Crystal; Space group; System; Method; Remark; Result; experiment
cubic SrAl7; Fm-3m, cubic; -; r²SCAN; -; "reflectivity (450 nm) 83 %; reflectivity (550 nm) 82 %; reflectivity (633 nm) 81 %; reflectivity (650 nm) 81 %"; -
orthorhombic Sc2SeS2; Immm, orthorhombic; Se vacancy defect (Vac_Se); r2SCAN with HSE06 band edges; further charges may be stable; "double donor level (2+/+) above E_v 1.90 eV; double donor level (2+/+) below E_c 0.23 eV"; -
rhombohedral Ba4IrSe6; R-3c, rhombohedral; -; DFT-LDA; -; near-Fermi-level density of states (DOS, window half-width ≈ 0.4 eV) 0.659 states/eV per atom; -
tetragonal ordered Mg0.5Zn0.5Al; I4/mmm, tetragonal; -; r²SCAN; -; maximum ρλ over the transport axes 7.84 ×10⁻¹⁶ Ω m²; -
monoclinic Ir4Si3As; Pm, monoclinic; pair: As Si; a learned potential; -; "minimum ΔE_swap for one atom pair (MLIP energies and geometries, no DFT relaxation) -0.11 eV; E(lowest other ordering) − E(crystal) from an ML potential (ML-relaxed cells without DFT relaxation, smallest cells only unless clearly negative in another) -9 meV atom⁻¹"; -
orthorhombic SrLaInO4; Pca21, orthorhombic; -; r²SCAN; -; bulk modulus B 119 GPa; -
Cs3Ca2US6; C2/m; -; r2SCAN+rVV10; -; E_f -1.93 eV atom⁻¹; -
hexagonal yttrium oxide; P-3m1, trigonal; at 8 GPa; HSE06+BSE; -; "exciton binding energy (lowest direct state) 0.627 eV; refractive index n at 589 nm with electron-hole interaction 2.200"; Y2O3 (Ia-3) at ambient pressure: refractive index 1.92 (at 589 nm)
wurtz-stannite Cu2MnSiSe4; -; -; GGA-PBEsol; -; "lattice parameter along the a axis 7.832 Å; length of lattice vector b 6.683 Å; lattice constant c 6.444 Å; density ρ 5.179 g/cm3; average nearest-neighbour interatomic distance 2.345 Å"; -
monoclinic Tl3InNp2S6; C2/m, monoclinic; -; r2SCAN+rVV10; -; "modulus of the Np atomic spin moment with SO coupling 3.41 Bohr magnetons; total spin moment (SOC included) 7.72 μB per formula unit"; -
tetragonal CsBa2Cr2F11; I4/mmm, tetragonal; -; r2SCAN with spin–orbit coupling; -; "chromium orbital moment m_orb for S ∥ c -0.024 Bohr magnetons; orbital magnetic moment of chromium with spins along the a axis -0.025 Bohr magnetons"; -
amorphous 64.4TiO2-13Ta2O5-13.6PbO-9SiO2 (mol%); -; -; r2SCAN+rVV10; a learned potential made the glass; "c_v (harmonic, 100 K) 0.173 J g⁻¹ K⁻¹; c_v (harmonic, 150 K) 0.261 J g⁻¹ K⁻¹; c_v (harmonic, 200 K) 0.332 J g⁻¹ K⁻¹; c_v (harmonic, 250 K) 0.385 J g⁻¹ K⁻¹; c_v (harmonic, 300 K) 0.425 J g⁻¹ K⁻¹; c_v (harmonic, 400 K) 0.478 J g⁻¹ K⁻¹"; -
ScZr4N4; I4/m; C substituting for N, 1 in 16; HSE; -; near-Fermi-level density of states (DOS, window half-width ≈ 0.4 eV) 0.278 states/eV per atom; -
orthorhombic SrCa6Mg; Amm2, orthorhombic; -; r²SCAN; -; "spontaneous magnetization 0.015 T; electron spin polarisation at ε_F -24 %"; -
tetragonal Sc6ZrSe8; I4/mmm, tetragonal; neutral Se vacancy defect (Vac_Se) (6-fold site), 30-atom supercell; SCAN; -; near-Fermi-level density of states (DOS, window half-width ≈ 0.4 eV) 0.565 states/eV per atom; -
B19 MoIr; Pmma, orthorhombic; ε = -3% along [001], all other strain components zero; r²SCAN; -; frequency of the lowest Γ-point optical mode (negative values denote imaginary frequencies) 91.82 1/cm; -
tetragonal MoPt2Zn; P4/mmm, tetragonal; -; r²SCAN; -; maximum ρλ over the transport axes 14.7 ×10⁻¹⁶ Ω m²; -
VSbO4; Pbcn; -; HSE; -; "calculated minimum direct band gap 3.17 eV; calculated E_gap with SO coupling 3.14 eV"; -
tetragonal MnCoCd2; P4/mmm, tetragonal; -; PBEsol+DMFT; -; "largest persistent d-electron local moment in the paramagnet 3.481 Bohr magnetons; maximum instantaneous local moment of a d shell 3.602 Bohr magnetons"; -
tetragonal HfZrNb2Sn2; I4mm, tetragonal; -; BLYP; -; near-Fermi-level density of states (DOS, window half-width ≈ 0.2 eV) 0.577 states/eV per atom; -
monoclinic MnRh3As4; Pm, monoclinic; -; r²SCAN; -; stiffness matrix element C46 -2.6 GPa; -
tetragonal dimolybdenum boride; -; +1% equibiaxial strain in (001); r²SCAN; -; volume 12.3 A^3/atom; unstrained Mo2B (I4/mcm): volume 12.15 Å³/atom (diffraction)
tetragonal MgCrIr4Ga2; P4/mmm, tetragonal; -; r2SCAN with spin–orbit coupling; -; "chromium orbital moment m_orb for S ∥ c 0.053 Bohr magnetons; orbital magnetic moment of chromium with spins along the a axis 0.042 Bohr magnetons"; -
tetragonal BaInGa3; I-4m2, tetragonal; +1% equibiaxial strain in (001); r2SCAN-L; -; "near-Fermi-level density of states (DOS, window half-width ≈ 0.2 eV) 0.266 states/eV per atom; E_strained − E_unstrained 1.080 meV atom⁻¹; mean biaxial stress (tension positive) 0.693 GPa"; -